{"formula": "Gd2TaO5", "sg": "P2_1/c, No. 14", "xc": "r2SCAN", "theoretical density [g cm⁻³]": 7.75, "signed distance to the hull of all other phases (positive above) [meV/atom]": 173, "cohesive energy of the solid [eV per atom]": 7.13}
{"formula": "Zn2Ge3O8", "sg": "C2/m", "xc": "r2SCAN", "static k value": 11.1}
{"formula": "Au6ZnAl", "sg": "P-6m2, No. 187", "xc": "r2SCAN", "mean atomic volume [Å3/atom]": 16.7}
{"formula": "AlTi on top of a-Al2O3", "xc": "r2SCAN", "remark": "a learned potential made the glass; this method failed a lab check: effective work function on HfO₂", "effective work function [eV]": 3.76}
{"formula": "CaAg2", "sg": "Imma", "xc": "r2SCAN", "magnetization M [Bohr magnetons per atom]": 0.00}
{"formula": "AgAlSeSO8", "sg": "C2/m, No. 12", "case": "C2/m configuration, 0% heteroatomic pairs", "xc": "HSE06", "theoretical density [g cm⁻³]": 3.868, "mean nearest-neighbor separation [Å]": 1.631, "unit cell dimension a [Å]": 17.65, "unit-cell parameter b [Å]": 5.167, "c-axis length [Å]": 8.143, "conventional unit-cell parameter β [deg]": 120.2}
{"formula": "tin telluride (SnTe)", "sg": "Pnma, No. 62", "case": "I-for-Te substitution", "xc": "r2SCAN+rVV10 with HSE06 band edges", "donor level (0/+1) above Ev [eV]": 0.46, "donor level (0/+1) below Ec [eV]": 0.00}
{"formula": "Sr5Au3", "sg": "I4/mcm", "xc": "r2SCAN", "Re(ε) at 633 nm": -11, "imaginary part of the dielectric function at 633 nm": 10}
{"formula": "Hg4SSeTe2", "sg": "R3m", "case": "on the lattice of Cd4SSeTe2", "xc": "HSE06", "computed band-gap energy [eV]": 0.00}
{"formula": "Ca6Si2O", "sg": "P21/c", "xc": "r2SCAN shifted to the HSE06 gap", "computed onset energy in excess of the band gap Eg [eV]": 0.45, "threshold energy for direct absorption of 10 per micrometer [eV]": 1.36, "optical absorption coefficient for vertical transitions at a wavelength of 589 nm [per μm]": 30, "ideal solar conversion efficiency of a 0.5 micron thick PV cell without phonon-assisted absorption [%]": 17.6}
{"formula": "La3ZnAlS7", "sg": "P6_3, No. 173", "case": "(11-20) slab, top layer La, then S, from the bulk band edges", "xc": "r2SCAN", "surface electron affinity [eV]": 1.77}
{"formula": "Ti2AgAu", "sg": "P2/m, No. 10", "case": "4/4 superlattice", "xc": "HISS", "DOS within ~0.4 eV of EF [states/eV per atom]": 0.450, "spin polarization around the Fermi energy [%]": -6.16, "highest spin moment of any atom [μ_B]": 1.576}
{"formula": "SrCrO4", "sg": "P21/c", "xc": "r2SCAN", "mh* (9° from a*) [m_0]": 5.3, "effective mass of holes in the b direction [m_0]": 5.7, "effective hole mass along a direction tilted 9° from the c axis [m_0]": 15}
{"formula": "CuInTe2", "sg": "I-42d", "experiment": "volume 29.33 Å³/atom (diffraction)", "xc": "HSE06", "mean atomic volume [Å3/atom]": 30.6}
{"formula": "iron(II) bromide (FeBr2)", "sg": "C2/m, No. 12", "xc": "r2SCAN+U+rVV10 shifted to the HSE06 gap", "threshold energy for direct absorption of 1 per micrometer [eV]": 3.31, "computed onset energy in excess of the band gap Eg [eV]": 0.15, "threshold energy for direct absorption of 10 per micrometer [eV]": 4.32, "optical absorption coefficient for vertical transitions at a wavelength of 589 nm [per μm]": 0.00, "ideal solar conversion efficiency of a 0.5 micron thick PV cell without phonon-assisted absorption [%]": 1.9}
{"formula": "Sr3Fe2TeO9", "sg": "P-3c1, No. 165", "xc": "r2SCAN+U", "mean atomic volume [Å3/atom]": 12.4}